Calculated properties

Compound, Symmetry, Case, observed, Theory, Remark, Result
Ba5Au2O8, I4/mmm, -, -, hybrid DFT (HSE06), -, calculated band gap 2.85 eV
C20H10Br2N2, C2/c, -, -, hybrid DFT (HSE06), -, calculated minimum direct band gap 2.35 eV; calculated band gap including spin-orbit coupling 2.35 eV
GaSb, Cmcm, -, -, DFT (LDA), -, average DOS within approximately ±0.2 eV of the Fermi level 0.356 states/eV per atom; ⟨v_F⟩ 10.76 10⁵ m/s
lithium peroxide, P6̄m2, -, "LiO (P63/mmc): optical gap = 3.0 eV (powder, 295 K, UV/Vis diffuse reflectance)", hybrid DFT (HSE06), -, calculated band gap 4.17 eV
AgSbSn₂, P4/mmm, -, -, WC, -, average DOS within approximately ±0.2 eV of the Fermi level 0.534 states/eV per atom; ⟨v_F⟩ 9.329 10⁵ m/s
CuI₃, P1̄, -, -, PBEsol+DMFT, -, largest long-lived d-shell local moment in the paramagnetic state 0.014 Bohr magnetons; maximum equal-time d-shell moment 0.257 Bohr magnetons
ordered Cs₂K₀.₅Li₀.₅FeF₆, R3̄m, "neutral K vacancy defect (VK), under potassium-rich conditions", -, r2SCAN+U, -, formation enthalpy 6.13 eV
FeTiF6, P-1, -, -, r2SCAN+U, -, vibrational Helmholtz energy A_vib at 50 K 53 meV/atom; vibrational Helmholtz energy A_vib at 100 K 51 meV/atom; vibrational Helmholtz energy A_vib at 200 K 38 meV/atom; vibrational Helmholtz energy A_vib at 298 K 17 meV/atom; vibrational Helmholtz energy A_vib at 600 K -87 meV/atom; vibrational Helmholtz energy A_vib at 1000 K -281 meV/atom
C₅H₉N₃S, P1̄, -, -, r2SCAN+rVV10, -, elastic stiffness C24 -12.2 GPa; elastic stiffness C25 7.1 GPa; elastic stiffness C26 -4.9 GPa; elastic stiffness C34 1.4 GPa; elastic stiffness C35 0.7 GPa; elastic stiffness C36 -1.4 GPa
monoclinic ZrO2, P21/c, Ca on Zr's site next to Mg on Zr's site, -, hybrid DFT (HSE06), -, magnetic moment (q = -4) 0 Bohr magnetons
Cs₂PaW₃O₁₂, R3̄m, -, -, DFT (r2SCAN), -, mean Bader basin volume V_Bader of Cs 37.7 Å^3; mean Bader basin volume V_Bader of Pa 15.9 Å^3; mean Bader basin volume V_Bader of W 8.8 Å^3; mean Bader basin volume V_Bader of O 14.9 Å^3
Ca₂NiPt₄Si₃, P4̄m2, -, -, DFT (r2SCAN), -, saturation magnetization 0.030 T; spin polarization at E_F -16 %
LiBa₂AgP₂, P6̄m2, -, -, DFT (PBEsol), doubtful, total (electronic + ionic) dielectric constant 26.3
NbVSe₈, P422, "double counting: fixed, bands: r2scan, kelvin: 600", -, r2SCAN+DMFT at 600 K with a fixed double counting, -, relative DMFT spectral weight of the magnetic ions at the poorer gap edge (taken as 0 for no gap or a gap set by a wide band) 0.00 %
chalcopyrite CuGaSe2, I-42d, -, Debye temperature = 275 K (chalcopyrite), hybrid DFT (HSE06), -, characteristic Debye temperature Θ 283 K
In₃SbS₆, P2₁/m, "(101)-oriented surface, terminated by a half layer of Sb over 3 S, from the bulk band edges", -, hybrid DFT (HSE06), -, surface ionization potential 6.07 eV
carbon dioxide-III, Cmce, pressure: 2 GPa, -, rVV10, -, electron band mass 0.74 m₀
In2AlN3, P-3m1, -, -, PET-OMAD-S (machine-learned potential), -, enthalpy of formation -0.24 eV per atom
W(110) deposited on LaScO₃(001), -, -, -, r2SCAN+rVV10, -, interlayer distance at the interface 1.46 angstrom
LuNiGe3, Cmmm, -, -, DFT (r2SCAN), -, "ε″ (interband, 0.5 eV) 32; ε″ (interband, 0.75 eV) 28; ε″ (interband, 1 eV) 22; ε″ (interband, 1.25 eV) 26; ε″ (interband, 1.5 eV) 26; ε″ (interband, 2 eV) 22"
CuPdSe₂, C2/m, -, -, DFT (r2SCAN), -, calculated band gap 0.00 eV
Ta₃V₈Mo, P3m1, -, -, DFT (r2SCAN), -, V/N 14.7 Å^3/atom
Na2PtF6, P321, -, -, DFT (r2SCAN), -, enthalpy of formation -2.31 eV per atom
Cd₂ZnSSe₂, P3m1, -, -, MACE-MPA-0 (machine-learned potential), without LO-TO splitting, top zone-centre optical mode 279 cm-1